First-principles data

Y2SiO5 in P21/c, interstitial O; r2SCAN with HSE06 band edges (remark: further charges may be stable); ε(2+/+) − E_v: 0.46 eV; E_c − ε(2+/+): 6.06 eV; ε(+/0) − E_v: 1.06 eV; E_c − ε(+/0): 5.46 eV; ε(0/2−) − E_v: 2.92 eV; E_c − ε(0/2−): 3.60 eV
orthorhombic La-Au-In compound LaAu3In in Cmcm, no. 63; DFT-r2SCAN; C11: 79.8 GPa; C12: 55.5 GPa; C13: 75.6 GPa; C22: 157 GPa; C23: 97.2 GPa; C33: 127 GPa
AlN(11-20) on top of ZnO(11-20), fit 2; r2SCAN+rVV10 with HSE06 band edges; valence band offset ΔE_v (positive if lower in the substrate): 0.0859 eV; conduction band offset ΔE_c (positive if lower in the substrate): 3.21 eV [experiment: the interface of AlN with ZnO: valence band offset = 0.4 eV (in size, film, ZnO grown by plasma-enhanced MBE, XPS), conduction band offset = 3.29 eV (in size, XPS)]
orthorhombic niobium palladium selenide (Nb2Pd3Se8) in Pbam, no. 55, V_{Pd}, site 2a: 0 0 0; r2SCAN with HSE06 band edges; ε(2+/0) − E_v: 0.39 eV; E_c − ε(2+/0): 0.62 eV; ε(0/−) − E_v: 0.62 eV; E_c − ε(0/−): 0.39 eV; ε(−/2−) − E_v: 0.87 eV; E_c − ε(−/2−): 0.14 eV
Hf3IrAl3Ge2 in P-62m; DFT-r2SCAN; total spin moment (SOC included): 0.00 μB per formula unit
monoclinic Mg-Pd-Ag compound Mg8Pd2Ag in C2/m, no. 12; DFT-r2SCAN (remark: metallic, and in good metals electrons carry most of the heat); Pugh ratio (K/G): 2.34; v_l: 4.71 km s⁻¹; transverse elastic wave velocity v_t: 2.46 km s⁻¹; average acoustic velocity: 2.75 km s⁻¹; Debye temperature: 308 K; minimum phonon thermal conductivity: 0.76 W m⁻¹ K⁻¹
antiperovskite La3InO in Pm-3m, (110) surface; r2SCAN+rVV10; work function φ: 2.79 eV
tetragonal Mg-Rh compound Mg4Rh3 in I4/mmm, no. 139; DFT-r2SCAN; magnetic moment: 0.00 Bohr magnetons per atom
ScGa in P4/mmm; DFT-r2SCAN; volume per atom: 18.6 Å3/atom [experiment: ScGa (Cmcm): volume = 19.98 Å³/atom (diffraction)]
monoclinic rubidium aluminum phosphide (Rb3Al2P3) in P2_1/m, no. 11; DFT-r2SCAN; r2SCAN-calculated gap in the absence of spin-orbit effects: 1.97 eV
cubic potassium mercury thallium telluride (KHgTlTe) in F-43m, no. 216, (1 1 0)-oriented surface, 5.7 Å thin film; GW (G0W0 from r2SCAN) (remark: doubtful: the cells may differ in a second way, such as a distortion that only some of them made, so their differences needn't come from the stated change); computed band gap: 2.66 eV
orthorhombic Ru-Co-Ni compound Ru3CoNi2 in Pmmm, no. 47; PET-OMat-S (machine-learned potential); lowest zone-center optical phonon frequency (negative if imaginary): 102.9 1/cm